First-principles data

At the DFT (r2SCAN) level, GdCu2O4 (C2/c) shows a calculated minimum vertical gap between the valence and conduction bands of 0.47 eV. At the DFT (r2SCAN) level, Ca₂HfO₄ (Pbca) shows a m*h,a of 4.6 m_0, an effective hole mass parallel to b of 8.2 m_0 and a m*h,∥c of 8.3 m_0. According to DFT (r2SCAN), Cu₄Nb₅Si₄ (I4/m) has an average interband ε₂ between 800 and 2500 nm of 38. At the HSE06+D3(BJ) level, Cu₂O₂SSb₂Se (P4mm) shows a calculated lowest direct bandgap of 1.401 eV. According to DFT (PBEsol), RbAuC2 (P4/mmm) has a modulus of rigidity (Hill average) of 17.46 GPa, a Young's modulus (Voigt–Reuss–Hill average) of 45.11 GPa, a single-crystal elastic constant C11 of 24.95 GPa, a single-crystal elastic constant C12 of 13.97 GPa and a single-crystal elastic constant C13 of 0.41 GPa. In experiments on GeS2 (I-42d), the volume is 22.88 Å³/atom (diffraction). At the r2SCAN+rVV10 level, tetragonal GeS₂ (I4̄2d) shows an atomic volume of 23.3 Å3/atom. According to DFT (r2SCAN), FePt₅ (P6̄2m) has an electron occupation of the 3d subshell per iron atom of 6.4, a centroid of the occupied Fe 3d PDOS (EF = 0) of -3.91 eV, an electron occupation of the 5d subshell per platinum atom of 9.0 and a centroid of the occupied Pt 5d PDOS (EF = 0) of -3.45 eV. At the r2SCAN+SOC level, AlCu₂Ti (P4/mmm) shows a density of states N(E) averaged over approximately EF ± 0.2 eV of 0.486 states/eV per atom, a highest spin magnetic moment among all atomic sites of 0.688 μ_B and a highest atom-resolved orbital moment mL in absolute value of 0.009 μ_B.